Calculated properties

[DD-RSH-CAM with spin-orbit coupling] K4CdO3 (Imm2): theoretical DD-RSH-CAM Eg(min. direct) − Eg(fundamental) = 0.11 eV
[r2SCAN+rVV10] Fm-3m Au(111) on R3m KNO3(11-20): shortest distance across the interface = 2.75 Å, interface dipole = 0.598 eV
[DFT-HSE06] ThTeSe2 (Pm): smallest HSE06 direct gap between the first and second conduction bands near the band edge (up to 5 eV) = 0.26 eV, larger of the average electron and hole effective masses in HSE06 = 1.52 m₀, directional contrast between electrons and holes in HSE06 = 11.6
[r2SCAN+D4] SeOF2 (Pca21): volume = 15.8 Å3/atom [experimental value: volume 16.44 Å³/atom (diffraction)]
[DFT-r2SCAN] Y2NbFeSi2 (P-4m2): plasma frequency ωp = 2.61 eV, rms electron group velocity at EF = 2.91 ×10⁵ m/s, interconnect figure of merit ρλ = 22.4 ×10⁻¹⁶ Ω m², degree of spin polarization of the current = -6 %
[MACE-MPA-0 (machine-learned potential)] Cu8Al (I4/mmm): volume = 12.2 Å3/atom
[DFT-r2SCAN] chalcopyrite MgSiAs2, at 600 K: phononic part of the thermal conductivity = 9.2 W/mK, isotope-pure lattice thermal conductivity (LTC) = 9.3 W/mK, lattice contribution to the thermal conductivity with 100 nm grains = 4.9 W/mK, lattice heat diffusivity = 5.4 mm²/s, constant-volume heat capacity = 1.72 MJ/(m³ K), heat-capacity-weighted anharmonic linewidth (% of frequency) = 1.4
[DFT-PBEsol] GaInCdZnAg2 (Pm), 2 + 2 superlattice (remark: doubtful: the cells may differ in a second way, such as a distortion that only some of them made, so their differences needn't come from the stated change): DOS within ~0.4 eV of EF = 0.252 states/eV per atom
[DFT-r2SCAN] Ag3CuY2 (P4mm): average interband ε₂ between 800 and 2500 nm = 15
[DFT-r2SCAN] AlGe (Cm): lightness (L*) = 75, a* = 2, b* (CIELAB color) = -6, chroma C* = 6
[DFT-r2SCAN] Sc3ZrP3 (P213): plasma frequency ωp = 1.67 eV, rms electron group velocity at EF = 1.67 ×10⁵ m/s, interconnect figure of merit ρλ = 32.6 ×10⁻¹⁶ Ω m²
[DFT-r2SCAN] Mn8Ta3Ti (P3m1): second-order elastic constant C11 = 251 GPa, second-order elastic constant C12 = 11.5 GPa, second-order elastic constant C13 = 38.1 GPa, second-order elastic constant C33 = 285 GPa, second-order elastic constant C44 = 104 GPa, second-order elastic constant C14 = 0.4 GPa
[DFT (LDA)] IrCa4O6 (R-3c), Fe-for-Ir substitution, 1 in 4: cell spin magnetic moment = 5 Bohr magnetons, maximum spin magnetic moment on a single atom = 1.762 Bohr magnetons
[BEEF-vdW] AgCoBa2N (P4/mmm): bulk modulus B = 53 GPa
[r2SCAN + spin-orbit coupling] TiMnGa2 (P4/mmm): magnetocrystalline anisotropy constant = 0.45 MJ/m³, E_MAE = 0.17 meV per magnetic atom, μ₀H_a = 1.9 T, magnetic hardness parameter κ = 1.26, upper bound on (BH)_max = 70 kJ/m³, spin magnetization = 0.59 T
[optB88-vdW] InCa2 (Pnma), +2% biaxial strain in the (001) plane: DOS within ~0.4 eV of EF = 0.830 states/eV per atom, elastic strain energy = 4.583 meV atom⁻¹, half-trace of the in-plane stress tensor (compression negative) = 1.100 GPa